Formula; Space group; expt.; Functional; Result
AlCr₂VO₆ (aluminum chromium vanadium oxide); R3; -; r2SCAN+U; electron effective mass 13.00 m_e
O₄PdTe; P2₁/c; -; HSE06; calculated band gap 1.2 eV
pyrite-type O₂Os; -; -; r²SCAN; "density of states within about 0.4 eV of the Fermi level 0.496 states/eV per atom; shear modulus (Hill average) 167.3 GPa; Young's modulus (Hill average) 431.5 GPa; elastic constant C11 522.9 GPa; elastic constant C12 251.4 GPa; elastic constant C44 192.4 GPa"
intermetallic RhPdInSn; F4̄3m; -; r²SCAN; "elastic constant (C11) 171 GPa; elastic constant (C12) 133 GPa; elastic constant (C44) 40.8 GPa"
anatase (O₂Ti); -; "O2Ti (I41/amd): thermal conductivity = 13.9 W/(m K) (film, 345 nm, in the basal plane, 295 K, beam-offset time-domain thermoreflectance), thermal conductivity = 4.3 W/(m K) (film, 345 nm, along c, 295 K, time-domain thermoreflectance); O2Ti (anatase, I41/amd): thermal conductivity = 5.7 W/(m K) (300 nm polycrystalline sputtered film, through-thickness, electrical conductivity below 3 S/m, pulsed light heating thermoreflectance)"; r²SCAN; "mean lattice thermal conductivity at 300 K 11.82 W/(m K); lattice thermal conductivity across the c axis at 300 K 14.20 W/(m K); lattice thermal conductivity along the c axis at 300 K 7.048 W/(m K); mean lattice thermal conductivity at 300 K with a single isotope of each element 11.86 W/(m K)"
GaSe(0001) [P6₃/mmc] on orthorhombic ZnSiN₂(100); -; -; r2SCAN+rVV10 with HSE06 band edges; "valence offset (film less substrate) 1.47 eV; conduction offset (film less substrate) -1.61 eV"
Li₃Y₃HfSe₈ (lithium yttrium hafnium selenide); R3̄m; -; r2SCAN shifted to the HSE06 gap; "refractive index at long wavelengths 2.52; electronic permittivity 6.35; refractive index at 589 nm 2.75; birefringence at long wavelengths 0.160; birefringence at 589 nm 0.240; onset of direct absorption at 1 per μm 2.57 eV"
Sc2InYN4; P2/m; -; r²SCAN; elastic Debye temperature 667.8 K